Simulation summary

Compound  Symmetry  expt.  Method  Magnetic moment [μB per atom]
Lu$_{4}$Cu$_{4}$Mn$_{3}$FeSc$_{4}$O$_{20}$  Pm  -  r2SCAN+U  0.00
Ca4AuSb3  I-42d  -  r2SCAN  0.00
Am(BF$_{4}$)$_{2}$  C2/m  -  r2SCAN  0.64
C$_{10}$H$_{24}$Mn$_{2}$O$_{14}$  P-1  -  r2SCAN+rVV10  0.00
CoRu$_{2}$Ir$_{9}$  P4/mmm  -  r2SCAN  0.00
cubic inverse Heusler Mn2RhSn  F-43m  Mn2RhSn (inverse tetragonal Heusler, I-4m2): saturation moment per atom 0.4925 μB (1.8 K, SQUID magnetometry)  r2SCAN  0.07
RbNaAl2(CN2)4  P21212  -  r2SCAN  0.00
KMg$_{2}$ScS$_{4}$  P-3m1  -  r2SCAN  0.00